DFT results

Within r2SCAN, Na2PdP (space group Cmcm) is found to have a convex hull distance ΔE$_{hull}$ of 31 meV/atom, a cohesive energy E$_{c}$ of 2.91 eV/atom, a total density of states (TDOS) at E$_{F}$ of 0.51 per eV per atom, an unrenormalised electronic heat capacity coefficient of 4.84 mJ/(mol K²) and a volumetric mass density of 3.76 g/cm³.
Ni$_{2}$Mg$_{3}$Ge$_{3}$ (space group Cmcm, No. 63) was studied in r2SCAN, where its convex hull distance ΔE$_{hull}$ equals 26 meV/atom, its cohesive energy E$_{c}$ equals 3.57 eV/atom, its total density of states (TDOS) at E$_{F}$ equals 0.34 per eV per atom, its unrenormalised electronic heat capacity coefficient equals 6.32 mJ/(mol K²) and its volumetric mass density equals 5.26 g/cm³.
Within r2SCAN, NiSrSi$_{3}$ (space group I4mm, No. 107) is found to have a molar heat capacity at constant volume at 50 K of 19.5 J/(mol K), a molar heat capacity at constant volume at 100 K of 60.5 J/(mol K), a molar heat capacity at constant volume at 200 K of 100.0 J/(mol K), a molar heat capacity at constant volume at 298 K of 112.5 J/(mol K), a molar heat capacity at constant volume at 600 K of 121.5 J/(mol K) and a molar heat capacity at constant volume at 1000 K of 123.5 J/(mol K).
Rb₂Pd₂US₄ (space group No. 12) was studied in r2SCAN, where its convex hull distance ΔE$_{hull}$ equals 40 meV/atom, its cohesive energy E$_{c}$ equals 4.23 eV/atom, its total density of states (TDOS) at E$_{F}$ equals 0.22 per eV per atom, its unrenormalised electronic heat capacity coefficient equals 4.68 mJ/(mol K²), its volumetric mass density equals 5.73 g/cm³ and its formation energy E$_{f}$ calculated with spin–orbit coupling (SOC) equals -1.241 eV/atom.
Ga$_{4}$PdRh$_{3}$Sr$_{2}$ (space group P$\bar{4}$m2, No. 115) was studied in r2SCAN, where its convex hull distance ΔE$_{hull}$ equals 33 meV/atom, its cohesive energy E$_{c}$ equals 4.27 eV/atom, its total density of states (TDOS) at E$_{F}$ equals 0.39 per eV per atom, its unrenormalised electronic heat capacity coefficient equals 9.1 mJ/(mol K²) and its volumetric mass density equals 7.56 g/cm³.
Within PBEsol+DMFT, B20-type MnGe is found to have a coefficient of the T-linear term in the electronic heat capacity of 20.38 mJ/(mol K²). In experiments on MnGe (P213), the Sommerfeld coefficient is 16 mJ/(mol K²).
Within r2SCAN, LaZnAsO (space group R-3m) is found to have a molar heat capacity at constant volume at 50 K of 26.8 J/(mol K), a molar heat capacity at constant volume at 100 K of 58.4 J/(mol K), a molar heat capacity at constant volume at 200 K of 83.6 J/(mol K), a molar heat capacity at constant volume at 298 K of 91.6 J/(mol K), a molar heat capacity at constant volume at 600 K of 97.6 J/(mol K) and a molar heat capacity at constant volume at 1000 K of 98.8 J/(mol K).
D022 NbAl3 (space group I4/mmm) was studied in PBEsol+DMFT, where its coefficient of the T-linear term in the electronic heat capacity equals 1.652 mJ/(mol K²).
Within r2SCAN, CrSbTe (space group P2$_{1}$3, No. 198) is found to have a phonon entropy S$_{ph}$(50 K) of 12.9 J/(mol K), a phonon entropy S$_{ph}$(100 K) of 39.9 J/(mol K), a phonon entropy S$_{ph}$(200 K) of 82.2 J/(mol K), a phonon entropy S$_{ph}$(298 K) of 110.1 J/(mol K), a phonon entropy S$_{ph}$(600 K) of 161.1 J/(mol K) and a phonon entropy S$_{ph}$(1000 K) of 198.9 J/(mol K).
Cr$_{7}$Nb$_{6}$ (space group R$\bar{3}$m, No. 166) was studied in r2SCAN, where its convex hull distance ΔE$_{hull}$ equals 160 meV/atom, its cohesive energy E$_{c}$ equals 4.69 eV/atom, its total density of states (TDOS) at E$_{F}$ equals 0.93 per eV per atom, its unrenormalised electronic heat capacity coefficient equals 28.5 mJ/(mol K²) and its volumetric mass density equals 7.96 g/cm³.
FeB-type MnB (+1.5% biaxial strain in the (010) plane) was studied in PBEsol+DMFT, where its coefficient of the T-linear term in the electronic heat capacity equals 19.424 mJ/(mol K²). In the lab, unstrained MnB (Pnma) shows a Sommerfeld coefficient of 5.48 mJ/(mol K²).
CoPd12Au3 (space group P4/mmm) was studied in r2SCAN, where its convex hull distance ΔE$_{hull}$ equals 9 meV/atom, its cohesive energy E$_{c}$ equals 4.06 eV/atom, its total density of states (TDOS) at E$_{F}$ equals 0.96 per eV per atom, its unrenormalised electronic heat capacity coefficient equals 36.2 mJ/(mol K²), its volumetric mass density equals 13.12 g/cm³ and its formation energy E$_{f}$ calculated with spin–orbit coupling (SOC) equals -0.049 eV/atom.
Within r2SCAN, CuPt$_{3}$Pd$_{6}$ (space group P2$_{1}$/m, No. 11) is found to have a convex hull distance ΔE$_{hull}$ of 21 meV/atom, a cohesive energy E$_{c}$ of 4.60 eV/atom, a total density of states (TDOS) at E$_{F}$ of 1.40 per eV per atom, an unrenormalised electronic heat capacity coefficient of 33.0 mJ/(mol K²), a volumetric mass density of 14.55 g/cm³ and a formation energy E$_{f}$ calculated with spin–orbit coupling (SOC) of -0.048 eV/atom.
Within r2SCAN, Fe$_{64}$Co$_{18}$B$_{10}$P$_{8}$ amorphous alloy (remark: a learned potential made the glass) is found to have a phonon contribution to the entropy at 300 K of 3.22 k_B per atom and a phonon zero-point energy of 43.6 meV/atom.
AgCo (space group R$\bar{3}$m, No. 166) was studied in PBEsol+DMFT, where its coefficient of the T-linear term in the electronic heat capacity equals 93.60 mJ/(mol K²).
Within PBEsol+DMFT, Pt$_{3}$PdLa$_{4}$Si$_{4}$ (space group P1, No. 1) (P1 order) is found to have a coefficient of the T-linear term in the electronic heat capacity of 21.31 mJ/(mol K²).
Ni$_{2}$IrSb$_{6}$ (space group P$\bar{3}$1m, No. 162) was studied in PBEsol+DMFT, where its coefficient of the T-linear term in the electronic heat capacity equals 6.687 mJ/(mol K²).
Ba3Zn4 (space group Immm) was studied in r2SCAN+rVV10, harmonic, where its ω$_{upper}$/ω$_{lower}$ of the lowest phonon gap (r2SCAN, 1 if none) equals 1, its zero-point energy (r2SCAN) equals 15.5 meV/atom, its vibrational entropy S$_{vib}$ at 298 K (r2SCAN) equals 352.1 J/(mol K) and its C$_{V}$ per unit volume at 298 K (r²SCAN, harmonic) equals 1.269 MJ/(m³·K).
V$_{11}$Ti$_{2}$ (space group R$\bar{3}$m, No. 166) was studied in r2SCAN, where its convex hull distance ΔE$_{hull}$ equals 94 meV/atom, its cohesive energy E$_{c}$ equals 4.59 eV/atom, its total density of states (TDOS) at E$_{F}$ equals 1.06 per eV per atom, its unrenormalised electronic heat capacity coefficient equals 32.6 mJ/(mol K²) and its volumetric mass density equals 5.88 g/cm³.
Pd$_{17}$Ca$_{2}$ (space group R$\bar{3}$m, No. 166) was studied in r2SCAN, where its convex hull distance ΔE$_{hull}$ equals 33 meV/atom, its cohesive energy E$_{c}$ equals 4.10 eV/atom, its total density of states (TDOS) at E$_{F}$ equals 1.14 per eV per atom, its unrenormalised electronic heat capacity coefficient equals 51.1 mJ/(mol K²) and its volumetric mass density equals 9.82 g/cm³.
PdPt (space group P$\bar{6}$m2, No. 187) was studied in PBEsol+DMFT, where its coefficient of the T-linear term in the electronic heat capacity equals 9.508 mJ/(mol K²).
Within r2SCAN, C40 TaGe$_{2}$ is found to have a phonon entropy S$_{ph}$(50 K) of 7.2 J/(mol K), a phonon entropy S$_{ph}$(100 K) of 30.3 J/(mol K), a phonon entropy S$_{ph}$(200 K) of 70.8 J/(mol K), a phonon entropy S$_{ph}$(298 K) of 98.1 J/(mol K), a phonon entropy S$_{ph}$(600 K) of 148.8 J/(mol K) and a phonon entropy S$_{ph}$(1000 K) of 186.6 J/(mol K).
Within r2SCAN, InAgPtPd (space group F$\bar{4}$3m, No. 216) is found to have a convex hull distance ΔE$_{hull}$ of 28 meV/atom, a cohesive energy E$_{c}$ of 4.15 eV/atom, a total density of states (TDOS) at E$_{F}$ of 0.37 per eV per atom, an unrenormalised electronic heat capacity coefficient of 3.48 mJ/(mol K²), a volumetric mass density of 13.03 g/cm³ and a formation energy E$_{f}$ calculated with spin–orbit coupling (SOC) of -0.363 eV/atom.
CoYLa$_{2}$Sr (space group P4/mmm, No. 123) was studied in r2SCAN, where its convex hull distance ΔE$_{hull}$ equals 101 meV/atom, its cohesive energy E$_{c}$ equals 3.65 eV/atom, its total density of states (TDOS) at E$_{F}$ equals 0.91 per eV per atom, its unrenormalised electronic heat capacity coefficient equals 10.70 mJ/(mol K²) and its volumetric mass density equals 4.96 g/cm³.